Calculated properties

NaUO5P in C2/c, monoclinic by r2SCAN+U => effective mass of electrons along the crystallographic c axis 3.0 m_e, b-axis electron effective mass 31 m_e
AuRhHf in P4/nmm, tetragonal by r2SCAN => unscreened free-carrier plasma energy ħω_p 4.40 eV, lowest bare plasma energy over all polarisations 3.47 eV, ħω of the lowest plasmon 12.03 eV, solar absorptance of an opaque sample 49 %, T_lum (film thickness 10 nm) 33 %, spectral width of the indefinite-permittivity range 0.00 eV
Hf2Ga2Al3 in C2/m by r2SCAN => mean Bader atomic volume of hafnium 16.0 Å³, mean Bader atomic volume of gallium 21.8 Å³, mean Bader atomic volume of aluminum 14.6 Å³
Y3AlN in Pm-3m by r2SCAN => ωp 3.21 eV, rms electron group velocity at EF 4.64 ×10⁵ m/s, ρλ 22.4 ×10⁻¹⁶ Ω m²
ReTmBa2O6 in Fm-3m, cubic by r2SCAN => B/G 2.17, longitudinal sound velocity 5.58 km s⁻¹, transverse speed of sound 2.98 km s⁻¹, vm 3.33 km s⁻¹, Debye temperature θD 407 K, minimal lattice thermal conductivity (k_min) 1.1 W/m-K
Ni9BaAs5 in P6_3/mmc, hexagonal by r2SCAN => mean Bader atomic volume of barium 25.0 Å³, mean Bader atomic volume of nickel 12.0 Å³, mean Bader atomic volume of arsenic 17.1 Å³
UTlK2Br6 in C2/m, monoclinic by r2SCAN+U => magnetization M 0.30 μB/atom
hexagonal Laves phase Os2Y (10-12) surface by r2SCAN+rVV10 => specific surface energy 2.49 J/m²
beta-Y2NCl3, at T = 600 K by r2SCAN => median speed of heat-carrying phonons along the highest-κ direction 2.2 km s⁻¹, κ-weighted median phonon lifetime for transport along the most conductive direction 3.2 ps
cubic scandium oxide, H replacing O by r2SCAN with HSE06 band edges => charge-state transition level (+/0) referenced to the VBM 4.91 eV, charge-state transition level (+/0) under the CBM 0.78 eV, charge-state transition level (0/-) referenced to the VBM 5.21 eV, charge-state transition level (0/-) under the CBM 0.49 eV
Nb3TiTe6 in P6_322, hexagonal by r2SCAN+rVV10 => E_form -0.64 eV/atom
AuNb4SiC2 in P-6m2, hexagonal by r2SCAN => E_form -0.53 eV/atom
C6H12N4OS in P-1, triclinic by r2SCAN+rVV10 => electron effective mass in a direction tilted 10 degrees from the c axis 3.0 m_e, conduction-band effective mass 11° off the bc-plane normal 8.1 m_e, electron effective mass at 9° from the normal to the ac plane 30 m_e
Cs2W3O12Te in P6_3, hexagonal by RPBE (remark: it relaxed far from the starting structure) => atomic volume 18.4 Å³ per atom [measured: volume 16.03 Å³/atom (296 K, diffraction)]
amorphous Ge26Se43Te31 by r2SCAN+rVV10 (remark: a learned potential made the glass) => volumetric mass density 4.66 g/cm^3
PtSn2ZrSe8 in C2, monoclinic by r2SCAN+rVV10 => me* 0.70 m_e
GeS2 (germanium disulfide) in Pna2_1, orthorhombic by r2SCAN => E_form -0.40 eV/atom [measured: GeS2 (P21/c): formation enthalpy -125 kJ/mol (at 298 K, by fluorine bomb calorimetry)]
Ir7Y4Ge6 in Im-3m, cubic by the Boltzmann equation for a metal (on r2SCAN's electron-phonon coupling, with PBEsol's spin-orbit correction) => electron mean free path λ at 300 K (r2SCAN, with any SOC correction) 6.7 nm, phonon-limited electrical resistivity at 300 K 50.46 micro-ohm cm, 300 K resistivity of 8-nm-wide square nanowires from r2SCAN, corrected for spin-orbit interaction where applicable 77.2 micro-ohm cm, τ_Drude (300 K, r2SCAN, SOC-corrected where applicable) 16.6 fs, resistivity along the most resistive direction divided by that along the least resistive (r²SCAN, any spin-orbit correction included) 1.00, electrical resistivity due to phonon scattering at 300 K in the direction of highest conductivity (r²SCAN plus any spin-orbit coupling correction) 50.46 micro-ohm cm
SnPt8 in I4/mmm, tetragonal, (110) biaxial strain, ε = +1.6% by PET-OMat-S (machine-learned potential) => strain energy Es 2.116 meV per atom, avg. in-plane stress (+ = tension) 1.208 GPa
PtRh2Nb3 in P4/mmm, tetragonal by HSE06 => frequency of the lowest Γ-point optical mode (negative values denote imaginary frequencies) 80.13 cm^-1
Zn3MgO2S2 in Pmm2, orthorhombic by r2SCAN (remark: doubtful) => harmonic average of the effective mass of holes over crystal directions 0.621 m_e
TiB (titanium monoboride) in Cmcm, orthorhombic by MS-PBEl => electronic DOS in a window of about ±0.4 eV centered on the Fermi energy 0.527 states/eV per atom
infinite-layer NiLaO2, under 10 GPa pressure by PBEsol+U => magnetization M 0.23 μB/atom
ZnAu3Cu in C2/c, monoclinic by r2SCAN => calculated fundamental gap including spin–orbit effects 0.00 eV
GaBiO2 in R-3m, rhombohedral by r2SCAN => magnetization M 0.00 μB/atom
Cu3CdCl8 in C2/m by r2SCAN+rVV10 => m*h,b 0.85 m_e
LaTaO4 (lanthanum tantalate) in C2/c, monoclinic, at T = 300 K by r2SCAN => κph ∥ a 3.9 W/m-K, κL,b 3.1 W/m-K, lattice thermal conductivity κl in the c direction 4.2 W/m-K
Tl2Ni(SO4)2·6H2O in P2_1/c, monoclinic by HSE06 => electronic dielectric constant 2.57, refractive index 1.60, birefringence Δn 0.019, electronic zero-frequency reflectivity R(0) 0.054, electronic dipole polarizability 27.4 Å³ per formula unit [measured: refractive index 1.6183 (at 589 nm, middle principal value), size of the birefringence 0.02 (monoclinic Tutton's salt, single crystal, at 589 nm)]
URbCs2Br8 in P2/m, monoclinic by r2SCAN+rVV10 shifted to the HSE06 gap => calculated E_onset − Eg 0.14 eV, lowest photon energy with direct absorption coefficient α_dir ≥ 10 μm⁻¹ 1.72 eV, η_max of an ideal 0.5 μm thick solar cell (direct transitions only) 24.8 %
InIrRuTi in F-43m, cubic by r2SCAN+SOC (remark: The undoped crystal's own electrons and holes change the coefficient by 10 μV/K or more up to 10²⁰ per cm³ at 300 K, up to 10²⁰ at 600 K and up to 10²⁰ at 900 K, and the second set's often at heavier doping and lower temperature too. Those values, of which some even have their sign reversed, hang on the overlap, and on giving electrons and holes the same relaxation time. HSE06 gives these bands a gap of 0.26 eV) => intrinsic carrier conc. (T = 300 K) 1e+20 cm⁻³, intrinsic carrier conc. (T = 600 K) 1.7e+20 cm⁻³, intrinsic carrier conc. (T = 900 K) 2.7e+20 cm⁻³
NbTa2SbO10 in Pm, monoclinic, (010) biaxial strain, ε = +4.5% by PBEsol (remark: doubtful) => me* 1.37 m_e
OsMg2LiH7 in P6_3/mmc, hexagonal by r2SCAN => electron effective mass in the ab plane 0.75 m_e, effective mass of electrons along the crystallographic c axis 1.2 m_e